Simulation summary

Task: estimate the rev-vdW-DF2 result for a sheet of α-GeSe (space group Pnma) (1 layer) (remark: doubtful).
Answer: cleavage energy E_cl 0.5 J/m2

Q: What does r²SCAN give for Hf5Te4 (space group I4/m, No. 87)?
A: The ρ_calc is 10.69 g/cm³, the formation energy ΔE_cp relative to the most competing phases is 27 meV/atom, the cohesive energy per atom is 5.26 eV atom⁻¹ and the electronic DOS g(E_F) is 0.58 per eV per atom.

Task: estimate the r²SCAN result for N3I (iodine azide) (space group P2_1/m, No. 11).
Answer: gravimetric O2 uptake in the first step 23.7 %

Q: What does GGA-PBE give for CuAl2 (space group Cmcm)?
A: The electronic density of states near the Fermi level (within about 0.2 eV) is 0.344 states/eV per atom.

Task: estimate the r²SCAN result for MgNiGe (space group Pnma).
Answer: mean absorption cross section per unit volume of a small sphere in water at wavelengths from 700 to 1350 nm 4.9 μm² per μm³ and mean absorption cross section per unit volume of a small sphere in water at wavelengths from 400 to 700 nm 20.4 μm² per μm³

Task: estimate the r²SCAN result for Ru3GaSiP (space group P2_12_12_1, No. 19).
Answer: magnetization M 0.0 μ_B/atom

Q: What does PBEsol, fully quasi-harmonic give for cubic YHO (space group F-43m)?
A: The direction-averaged CLTE (PBEsol, full QHA, T = 300 K) is 9.0 ×10⁻⁶ K⁻¹.

Task: estimate the SCAN result for villiaumite (sodium fluoride).
Answer: calculated minimum direct band gap 7.372 eV
As measured, it has a band gap of 11.5 eV.

Q: What does r2SCAN+rVV10 give for BaMo2O7 (barium dimolybdate) (space group I4/mmm, No. 139)?
A: The E_f is -2.3 eV atom⁻¹.

Task: estimate the SCAN result for soda niter (sodium nitrate).
Answer: cell volume per atom 12 A^3/atom
As measured, NaNO3 (R-3c) has a volume of 12.48 Å³/atom (293 K, diffraction).

Q: What does r²SCAN give for MgSb2 (space group I4/mcm, No. 140)?
A: The electronic density of states near the Fermi level (within about 0.2 eV) is 0.435 states/eV per atom.

Q: What does SevenNet-l3i5 (machine-learned potential) give for PtCu3 (space group Pm-3m) (+1.5% biaxial strain in the (111) plane)?
A: The lowest q = 0 optical phonon frequency ν_opt (minus sign if imaginary) is 116.9 1/cm.